First-principles data

crystal & space group & method & remark & result & observed \\
\hline
thortveitite-type cadmium pyroarsenate & - & PBE0 & - & computed least direct gap 4.93 eV; computed band gap with spin-orbit coupling 4.46 eV; density 5.31 g/cm³; energy above competing phases -5 meV/atom & - \\
BaMn(AsO$_4$)$_2$ & C2/m & HSE & - & computed least direct gap 3.61 eV & - \\
CaMgS$_2$ & Cmcm & HSE & - & computed least direct gap 4.07 eV; computed band gap with spin-orbit coupling 4.00 eV & - \\
K3Tl2Br5 & C2/m & HSE & - & computed least direct gap 4.45 eV; computed band gap with spin-orbit coupling 4.16 eV; computed least direct gap with spin-orbit coupling 4.16 eV & - \\
TlErP$_2$Se$_6$ & P2$_1$ & HSE & 4f levels left out & computed least direct gap 2.33 eV; computed band gap with spin-orbit coupling 2.03 eV; computed least direct gap with spin-orbit coupling 2.31 eV & band gap 2.13 eV (powder, diffuse reflectance) \\
UMoO₅ & Pcca, #54 & HSE & - & computed least direct gap 2.15 eV & - \\
FeMoF$_5$ & C2/c & HSE & - & computed least direct gap 3.81 eV & - \\
Cs4GeTe6 & P21/c & r2SCAN+rVV10 & - & computed least direct gap 1.24 eV; computed band gap with spin-orbit coupling 1.19 eV & - \\
BaUZrO$_6$ & P$\bar{3}$1c & HSE & - & computed least direct gap 4.13 eV; computed band gap with spin-orbit coupling 3.76 eV; computed least direct gap with spin-orbit coupling 3.78 eV & - \\
K$_2$Os$_3$WO$_{12}$ & Cm & HSE & - & computed least direct gap 0.83 eV & - \\
SrAgMgF$_6$ & P4$_2$nm & r²SCAN & - & computed least direct gap 0.77 eV & - \\
C$_{14}$H$_{10}$O$_{10}$ & P$\bar{1}$ & r2SCAN+rVV10 & - & computed least direct gap 2.20 eV & - \\
Li$_2$TlCrF$_8$ & Cmmm & r2SCAN+U & - & computed least direct gap 2.17 eV; computed band gap with spin-orbit coupling 1.94 eV & - \\
Ag$_7$MnV$_7$SiF$_{48}$ & C2/m & HSE & - & computed least direct gap 1.84 eV & - \\
ScAsO$_3$ & R3m & HSE & - & computed least direct gap 5.79 eV; computed band gap with spin-orbit coupling 5.66 eV & - \\
NiTiF$_6$ & R$\bar{3}$ & HSE & - & computed least direct gap 5.01 eV & - \\
BaSrH$_3$Br & P3m1 & HSE & - & computed least direct gap 3.22 eV; computed band gap with spin-orbit coupling 3.03 eV & - \\
CsCeSn$_2$Br$_8$ & P$\bar{1}$ & HSE & - & computed least direct gap 3.87 eV & - \\
KCuTeBr6 & C2 & HSE & - & computed least direct gap 2.27 eV; computed band gap with spin-orbit coupling 1.99 eV; computed least direct gap with spin-orbit coupling 2.01 eV & - \\
Al4TaNb3O16 & P2 & HSE & - & computed least direct gap 4.26 eV & - \\
ZnCO$_3$ (zinc carbonate) & Pnma & HSE & - & computed least direct gap 5.89 eV; computed band gap with spin-orbit coupling 5.89 eV & - \\
(NH$_4$)$_2$HPO$_4$ & P2$_1$/c & HSE & - & computed least direct gap 6.85 eV; computed band gap with spin-orbit coupling 6.85 eV & - \\
lepidocrocite (iron oxyhydroxide) & Cmc2$_1$ & HSE & - & computed least direct gap 3.32 eV & - \\
C13H14BrNO3S & P-1 & HSE & - & computed least direct gap 4.98 eV; computed band gap with spin-orbit coupling 4.97 eV & - \\
Tl$_3$IBrF & P2$_1$/m & HSE & - & computed least direct gap 3.28 eV; computed band gap with spin-orbit coupling 2.93 eV; computed least direct gap with spin-orbit coupling 3.02 eV & - \\
La$_2$LuRhO$_6$ & P2$_1$/c & HSE & - & computed least direct gap 3.82 eV; computed band gap with spin-orbit coupling 3.69 eV & - \\
Ni$_2$Mo$_3$O$_8$ & P6$_3$mc & HSE & - & computed least direct gap 2.89 eV; density 6.30 g/cm³ & - \\
Ca5BC4Cl3 & Cmcm & r²SCAN & - & computed least direct gap 1.24 eV & - \\
Ag$_3$CuS$_2$ & I4$_1$/amd & B3LYP & - & computed least direct gap 1.37 eV & band gap 1.05 eV (room-temperature tetragonal, powder, 300 K, diffuse reflectance) \\
B3 beryllium selenide & - & HSE & - & computed least direct gap 5.38 eV & smallest direct gap 5.5 eV (zincblende, direct gap at zone centre) \\
Li$_3$Mn$_2$CrO$_6$ & C2/m & HSE & - & computed least direct gap 2.33 eV & - \\
ordered RhSI$_{0.5}$Br$_{0.5}$ & Cm & HSE & - & computed least direct gap 1.61 eV; computed band gap with spin-orbit coupling 1.38 eV; computed least direct gap with spin-orbit coupling 1.40 eV & - \\